TiBr2 [P-3m1] / r2SCAN+rVV10 (remark: in its own antiferromagnetic order) / net magnetization: 0.0 Bohr magnetons per atom
C14 Laves phase ThMn2 [P6_3/mmc, #194] / r2SCAN / net magnetization: 0.0 Bohr magnetons per atom
EuCu2Sn2 [C2/m] / r2SCAN / net magnetization: 0.0 Bohr magnetons per atom
Fr3MnO4 [Imm2, #44] / r2SCAN+U+rVV10 / net magnetization: 0.0 Bohr magnetons per atom
Li2TiV2O6 [P-1, #2] / r2SCAN+U / net magnetization: 0.0 Bohr magnetons per atom
Mo2Fe3Co [P6_3/mmc, #194] / r2SCAN / net magnetization: 1.6 Bohr magnetons per atom
Li3Mg2ZnAs3 [Imm2, #44] / r2SCAN / net magnetization: 0.0 Bohr magnetons per atom
TiMoFe [Imma, #74], using the ScMoFe cell parameters / PBEsol / net magnetization: 0.2 Bohr magnetons per atom
CrSBr [Pmmn, #59] / HSE06 / net magnetization: 1.0 Bohr magnetons per atom [lab value: saturation moment per atom = 0.9167 μB (orthorhombic layered van der Waals, single crystal, in a saturating field, magnetization)]
LuY2Fe9 [R-3m] / SOGGA / net magnetization: 1.2 Bohr magnetons per atom
orthorhombic Cr2Mo3O12 / r2SCAN+U / net magnetization: 0.0 Bohr magnetons per atom
BaY(BO3)2 [R-3, #148] / r2SCAN / net magnetization: 0.1 Bohr magnetons per atom